Calculated properties

formula	space group	case	lab value	functional	remark	result
NiCu3Al4	#123	-	-	r²SCAN	-	mean Bader charge (Ni) -2.00 e; mean Bader charge (Cu) -1.50 e; mean Bader charge (Al) 1.62 e
PbAg2C2O6	P-3	-	-	r²SCAN	-	mean electron effective mass 1.26 m_e
Ca2H2O2ClBr	#156	-	-	r²SCAN	without LO-TO splitting	highest zone-center phonon frequency 3752 cm-1
CrNbO4	C2/m	-	CrNbO4 (alloy, P42/mnm): shear modulus = 100 GPa, Young's modulus = 253 GPa	r²SCAN	-	shear modulus 73 GPa; Young's modulus 193 GPa
Cu2Cd0.75Zn0.25GeS4	#31	substitutionally disordered alloy	-	r²SCAN	-	formation energy -0.53 eV/atom
Cmc2_1 HfGeTe4(010)/Pnma SnS(100) heterostructure	-	-	-	r2SCAN+rVV10 with HSE06 band edges	-	valence offset (film less substrate) 0.13 eV
K3NpMo2O10	#2	-	-	r2SCAN shifted to the HSE06 gap	-	refractive index at long wavelengths 1.77; electronic permittivity 3.15; refractive index at 589 nm 1.80; birefringence at long wavelengths 0.074; birefringence at 589 nm 0.073; Abbe number 39
Ba3ZnO4	R-3c	-	-	r²SCAN	-	mean phonon frequency (Ba) 99 cm-1; mean phonon frequency (Zn) 186 cm-1; mean phonon frequency (O) 298 cm-1
SrSiO2(OH)2	Cc	-	-	r²SCAN	-	formation energy -2.44 eV/atom
CsRb2InAs2	#72	-	-	r2SCAN+rVV10	-	field gradient Vzz (As) -16.0 ×10²¹ V/m²; field gradient's asymmetry (As) 0.21; quadrupole coupling size (As) 120 MHz; highest NQR line (As) 60.4 MHz
Ni2Al2Si	#156	-	-	r²SCAN	-	bulk modulus 162 GPa
AcRh3Sn2	#191	-	-	r²SCAN	-	field gradient Vzz (Ac) 22.4 ×10²¹ V/m²; field gradient's asymmetry (Ac) 0.00; field gradient Vzz (Rh) 2.22 ×10²¹ V/m²; field gradient's asymmetry (Rh) 0.01; field gradient Vzz (Sn) -14.5 ×10²¹ V/m²; field gradient's asymmetry (Sn) 0.00
Hf3PdPt2In2Al	Amm2	-	-	r²SCAN	-	colour CIELAB (L*) 79; colour CIELAB (a*) -2; colour CIELAB (b*) 1; colour CIELAB (C*) 2
AgCuZnSiTe4	#82	at 300 K	-	r2SCAN+rVV10	-	cubic forces at classical thermal displacements percent of harmonic 22; four phonon percent of heat carrying phonons scattering 17; tunnelling percent of conductivity 3
AuH3SI3	#7	-	-	r2SCAN+rVV10	-	states at Fermi level with spin-orbit coupling 0.07 per eV per atom
TaNbSb4	Cm	-	-	r²SCAN	-	states at the Fermi level per eV per atom of its element (Ta 5d) 0.23; states at the Fermi level per eV per atom of its element (Nb 4d) 0.23; states at the Fermi level per eV per atom of its element (Sb 5s) 0.006; states at the Fermi level per eV per atom of its element (Sb 5p) 0.048